Experimental results

When LiCa2HC3 (P4/mbm, 14 atoms per cell, 150 K, diffraction) is measured, the cell volume V is 174.7 Å³. Researchers measured H7C2SNO2 (P21/c, Z = 4, 150 K, diffraction) and found that its cell volume V is 492.6 Å³. Researchers measured PdSc (CsCl type, Pm-3m, Z = 1) and found that its cell volume V is 35.35 Å³. When YbRh2 (MgCu2 type, Fd-3m, 24 atoms per cell, stoichiometric composition) is measured, the cell volume V is 410.5 Å³. Researchers measured CrGeTe3 (trigonal R-3 layered, R-3, hexagonal axes, Z = 6, single crystal, hexagonal setting, literature diffraction) and found that its cell volume V is 830.1 Å³. When MgSiO3 (akimotoite, R-3, hexagonal axes, 30 atoms per cell, 298 K) is measured, the cell volume V is 264.4 Å³. When SrSiO3 (C2/c, 60 atoms per cell, 293 K, diffraction) is measured, the cell volume V is 895.2 Å³. When Be (P63/mmc, 2 atoms per cell, diffraction) is measured, the cell volume V is 16.23 Å³.